Simulation summary

full-Heusler Li2TlBi
functional: PBE
density ρ: 7.67 g cm⁻³
E_compound − E_competing phases: -8 meV per atom
atomisation energy per atom: 2.32 eV atom⁻¹
D(EF): 0.01 per eV per atom

wurtzite CdS in #186
functional: PBEsol
a-axis lattice constant: 4.131 Å
c-axis length: 6.721 Å
density ρ: 4.831 g cm⁻³
mean NN distance: 2.525 Å
experiment: a = 4.14, c = 6.72 Å (wurtzite, 298 K), density 4.83 g/cm³ (wurtzite)

TeSe2 in #10
functional: r²SCAN+D4
average volume per atom: 30.3 Å3/atom

tetragonal GeAs
functional: r2SCAN
calculated energy gap: 0.00 eV
experiment: GeAs (monoclinic layered, C2/m): band gap 0.8 eV (single crystal, 77 K, scanning tunnelling spectroscopy)

LiNbOsSn in #216
functional: r2SCAN
net spin moment: 0.00 Bohr magnetons per atom

Pb2LuNbO6 in #146
functional: r2SCAN
formation energy from the elements: -2.52 eV atom⁻¹

KBaNb2N4 in Pmma
functional: a learned potential, harmonic, on a structure that the potential relaxed and DFT didn't
lowest Γ-point optical phonon frequency from a machine-learned potential (negative if imaginary): -96 cm^-1
highest Γ-point phonon frequency without LO-TO splitting (machine-learning potential): 925 cm^-1
lowest phonon frequency at cell-doubling wavevectors from a machine-learning potential (negative if imaginary): -81 cm^-1
imaginary soft-mode frequency from an ML potential (most negative value, 0 if none): -96 cm^-1
highest phonon frequency from a machine-learned interatomic potential: 926 cm^-1

K2B2S3O13 in #5
functional: r2SCAN
calculated energy gap: 6.58 eV

RuRhSb2 in P21
functional: r²SCAN+rVV10
net spin moment: 0.00 Bohr magnetons per atom

ordered Sn0.25Ge0.25Si0.5O2 in #1
functional: PBE
calculated energy gap: 2.98 eV

Ca2Lu2Si2O in I4/mmm
functional: r2SCAN
density ρ: 5.36 g cm⁻³
E_compound − E_competing phases: 14 meV per atom
atomisation energy per atom: 5.00 eV atom⁻¹
D(EF): 0.08 per eV per atom

Cu6TiWS8 in F-43m
functional: HSE06
calculated direct gap Eg^dir: 2.29 eV